DFT results

rev-vdW-DF2 gives Ga<sub>2</sub>CaSe<sub>4</sub> (I-4) a cell volume per atom of 26.1 Å³ per atom. In experiments on Ga2CaSe4 (Fddd), the volume is 25.00 Å³/atom (diffraction).

PET-OMAD-S (machine-learned potential) predicts that AlBAs<sub>2</sub> (R3m) ((0001) biaxial strain, ε = -1.5%) has a cell volume per atom of 17.7 Å³ per atom.

RPBE predicts that TiZr<sub>2</sub>HfN<sub>4</sub> (P4/mmm) has a cell volume per atom of 11.7 Å³ per atom.

r²SCAN predicts that Mn<sub>2</sub>Ca<sub>3</sub>Tl<sub>4</sub>S<sub>7</sub> (P3m1) has a cell volume per atom of 26.2 Å³ per atom.

r²SCAN gives Au<sub>2</sub>Lu<sub>5</sub>Na<sub>3</sub>O<sub>10</sub> (R-3m) a cell volume per atom of 14.0 Å³ per atom.

r²SCAN gives Cs<sub>2</sub>GeBrCl<sub>3</sub> (Aem2) a cell volume per atom of 36.9 Å³ per atom.

GGA-PBEsol gives LiZr3P4 (Cmmm) a cell volume per atom of 17.9 Å³ per atom.

r2SCAN+rVV10 predicts that BeMgH<sub>3</sub>F<sub>7</sub> (P3) has a cell volume per atom of 10.1 Å³ per atom.

r²SCAN gives Ni<sub>2</sub>CoTa<sub>2</sub> (I4/mmm) a cell volume per atom of 13.5 Å³ per atom.

GGA-PBEsol gives Cd2SSe (P-4m2) (-1% uniaxial strain along [001]) a cell volume per atom of 26.4 Å³ per atom.

DFT-LDA predicts that hexagonal La<sub>2</sub>O<sub>3</sub> (under 8 GPa) has a cell volume per atom of 14.7 Å³ per atom. Experimentally, La2O3 (Ia-3) at ambient pressure has a volume of 18.62 Å³/atom (diffraction).

r2SCAN+rVV10 predicts that K<sub>3</sub>BP<sub>2</sub> (C2/c) has a cell volume per atom of 28.3 Å³ per atom. In the lab, it shows a volume of 29.20 Å³/atom (diffraction).

r²SCAN gives ZnCl<sub>2</sub> (Fd-3m) a cell volume per atom of 21.5 Å³ per atom. Measurements on ZnCl2 (P21/c) find a volume of 25.33 Å³/atom (diffraction).

r²SCAN predicts that SnGaSbO<sub>6</sub> (P312) has a cell volume per atom of 11.0 Å³ per atom.

r²SCAN predicts that CsKFe2S4 (P2/c) has a cell volume per atom of 27.5 Å³ per atom.

GGA-PBEsol gives AuCs (Pm-3m) (uniaxially strained by -2.4% along [001]) a cell volume per atom of 35.9 Å³ per atom. As measured, unstrained AuCs (Pm-3m) has a volume of 38.71 Å³/atom (diffraction).

RPBE+D3 predicts that MgZn2O3 (I-4m2) has a cell volume per atom of 12.4 Å³ per atom.

GGA-PBEsol gives ZnSe (P6<sub>3</sub>/mmc) a cell volume per atom of 18.5 Å³ per atom. In the lab, ZnSe (F-43m) shows a volume of 22.55 Å³/atom (diffraction).

PET-OMAD-S (machine-learned potential) predicts that YAgSn (P63mc) has a cell volume per atom of 22.9 Å³ per atom.

GGA-PBEsol gives rock-salt MgS (Fm-3m) a cell volume per atom of 17.4 Å³ per atom. When it is measured, the volume is 17.61 Å³/atom (diffraction).

r²SCAN predicts that HgRb<sub>2</sub>O<sub>2</sub> (I4/mmm) has a cell volume per atom of 24.4 Å³ per atom. Measurements on it find a volume of 24.20 Å³/atom (diffraction).

r²SCAN gives CdTl<sub>2</sub>I<sub>2</sub>Cl<sub>2</sub> (I4/mmm) a cell volume per atom of 34.2 Å³ per atom.

r²SCAN predicts that BaZnOS (Cmcm) has a cell volume per atom of 19.6 Å³ per atom. In the lab, BaZnOS (Cmcm) shows a volume of 19.47 Å³/atom (240 K, diffraction).

PBE+D4 gives CdTl2Te4 (I-4) a cell volume per atom of 35.9 Å³ per atom.